{"compound": "Sc2CrSbO8", "space_group": "#65", "method": "r²SCAN+U", "Cr magnetic moment [μ_B]": 1.06}
{"compound": "CoNiGa2", "space_group": "#123", "method": "r²SCAN", "Co magnetic moment [μ_B]": 1.10, "Ni magnetic moment [μ_B]": 0.18}
{"compound": "FeNi8", "space_group": "I4/mmm", "method": "r²SCAN", "Fe magnetic moment [μ_B]": 3.11}
{"compound": "NbMnPd6", "space_group": "P4/mmm", "method": "r²SCAN", "Mn magnetic moment [μ_B]": 4.28}
{"compound": "Mn3Pt4Au", "space_group": "#47", "method": "r²SCAN", "Au magnetic moment [μ_B]": 0.08}
{"compound": "KIn2NpCl6", "space_group": "#146", "method": "r²SCAN+rVV10", "Np magnetic moment [μ_B]": 3.67}
{"compound": "LaCrMoO6", "space_group": "P-31c", "method": "r²SCAN+U", "Cr magnetic moment [μ_B]": 2.40, "Mo magnetic moment [μ_B]": 0.09}
{"compound": "Ba2Sr3Ge4", "space_group": "#14", "method": "r²SCAN", "Ba magnetic moment [μ_B]": 0.05}
{"compound": "Na6MnO4", "space_group": "P63mc", "method": "r²SCAN+U", "Mn magnetic moment [μ_B]": 3.91}
{"compound": "SrEuVO2Br2", "space_group": "#107", "method": "r²SCAN+U", "Eu magnetic moment [μ_B]": 6.78}
{"compound": "TlAg2UCl8", "space_group": "#2", "method": "r²SCAN+U", "U magnetic moment [μ_B]": 1.14}
{"compound": "MoCrIr6", "space_group": "#187", "method": "r²SCAN", "Mo magnetic moment [μ_B]": 0.04, "Cr magnetic moment [μ_B]": 2.26}
{"compound": "Rb2(O2)2Cl", "space_group": "#136", "method": "r²SCAN+rVV10", "O magnetic moment [μ_B]": 0.45}
{"compound": "MnInWO6", "space_group": "P42nm", "method": "r²SCAN+U", "Mn magnetic moment [μ_B]": 3.40, "W magnetic moment [μ_B]": 0.05}
{"compound": "Ni2Pd8Ag", "space_group": "#12", "method": "r²SCAN", "Ni magnetic moment [μ_B]": 1.22}
{"compound": "K6RuF12", "space_group": "R-3", "method": "r²SCAN", "Ru magnetic moment [μ_B]": 1.63}
{"compound": "HfZr2Ti", "space_group": "#119", "method": "r²SCAN", "Ti magnetic moment [μ_B]": 0.63}
{"compound": "Mn2CoPd9", "space_group": "#123", "method": "r²SCAN", "Mn magnetic moment [μ_B]": 4.16, "Co magnetic moment [μ_B]": 2.35}
{"compound": "PbEuBr4", "space_group": "#166", "method": "r²SCAN+rVV10", "Eu magnetic moment [μ_B]": 6.89}
{"compound": "KBaNpO4", "space_group": "#107", "method": "r²SCAN", "Np magnetic moment [μ_B]": 1.72}
{"compound": "Cr2Se3", "space_group": "#167", "method": "r²SCAN", "Cr magnetic moment [μ_B]": 2.95, "Se magnetic moment [μ_B]": -0.14, "experiment": "Cr2Se3 (R-3): ordered moment = 2.6 μB (for Cr, 6.5 K, quoted from the magnetic structure study of Adachi et al.)"}
{"compound": "Ag6SiF12", "space_group": "#148", "method": "r²SCAN", "Ag magnetic moment [μ_B]": 0.22}
{"compound": "MgNbNi2", "space_group": "#225", "method": "r²SCAN", "Nb magnetic moment [μ_B]": 0.09, "Ni magnetic moment [μ_B]": 0.14}
{"compound": "RaRhF6", "space_group": "#166", "method": "r²SCAN", "Rh magnetic moment [μ_B]": 0.58}